Simulation summary

crystal & symmetry & functional & result & observed \\
\hline
Gd1 O4 Pu1 & I4$_{1}$/amd & DFT (r2SCAN) & saturation magnetization 1.52 T & - \\
Fe14 Ga1 Zn1 & Cmmm & DFT (r2SCAN) & saturation magnetization 2.22 T; electron spin polarisation at ε$_{F}$ -37 % & - \\
K2 Np3 O12 Rh1 & P1 & r2SCAN+U & saturation magnetization 0.073 T & - \\
PbLaFe2O6 & Imm2 & r2SCAN+U & saturation magnetization 0.88 T; electron spin polarisation at ε$_{F}$ 100 % & - \\
Ag2 La2 Zn1 & C2/m & DFT (r2SCAN) & saturation magnetization 0.019 T; electron spin polarisation at ε$_{F}$ -6 % & - \\
MgTi3V5O16 & P1 & r2SCAN+U & saturation magnetization 0.30 T & - \\
Cl6 Na1 Pu1 Sn1 & P$\bar{3}$1c & r2SCAN+rVV10 & saturation magnetization 0.23 T & - \\
Ba1 Mn1 P2 Se8 & P$\bar{3}$ & r2SCAN+rVV10 & saturation magnetization 0.12 T; electron spin polarisation at ε$_{F}$ 88 % & - \\
Cu4 Pd7 Rh1 & P$\bar{1}$ & DFT (r2SCAN) & saturation magnetization 0.12 T; electron spin polarisation at ε$_{F}$ -23 % & - \\
LaCrFe11 & Imm2 & DFT (r2SCAN) & saturation magnetization 1.61 T; electron spin polarisation at ε$_{F}$ -47 % & - \\
Ag6 F12 Pb1 & R$\bar{3}$ & DFT (r2SCAN) & saturation magnetization 0.080 T; electron spin polarisation at ε$_{F}$ -100 % & - \\
Co1 Ga1 Ni2 & I4/mmm & DFT (r2SCAN) & saturation magnetization 0.58 T; electron spin polarisation at ε$_{F}$ -17 % & - \\
CuCoF4 & Cmmm & r2SCAN+U & saturation magnetization 0.34 T & - \\
Fe7 O48 P12 W1 & P1 & r2SCAN+U & saturation magnetization 0.13 T; electron spin polarisation at ε$_{F}$ -90 % & - \\
orthorhombic gadolinium nickelate & - & r2SCAN+U & saturation magnetization 1.72 T & saturation moment per atom 1.5 μB (powder, in a saturating field, 2 K, magnetization to 14 T) \\
manganese(II) metavanadate & C2/c & r2SCAN+U & saturation magnetization 0.46 T & - \\
Ca2GdSbO6 & Pc & DFT (r2SCAN) & saturation magnetization 0.62 T & - \\